## B2 AlRu
PBEsol results
mean density of states in a window of roughly ±0.2 eV centred on E_F: 0.772 states/eV per atom
average v_F: 5.696 10⁵ m/s
Drude plasma energy ħω_p averaged over directions: 7.871 eV
directionally averaged resistivity–mean free path product: 5.542 10⁻¹⁶ Ω m²

## trigonal Mn2YbSb2 (P-3m1)
r2SCAN results
ρ_calc: 6.83 g/cm^3
energy relative to the most stable decomposition products: -63 meV/atom
E_coh: 3.34 eV/atom
D(E_F): 0.13 per eV per atom

## rock-salt CaO, ε_[111] = -0.8%, uniaxial
PBEsol results
average volume per atom: 13.6 A^3/atom
lab value: unstrained CaO (Fm-3m): volume 13.94 Å³/atom (298 K, diffraction)

## PdAs2O6 (P-31m)
HSE06 results
largest atom-resolved magnetic moment: 1.44 μ_B
saturation magnetization: 0.00 T
lowest energy among non-FM spin configurations, referenced to FM: -29 meV per magnetic atom
lab value: ordered moment 1.92 μB (for Pd, 5 K, neutron powder diffraction)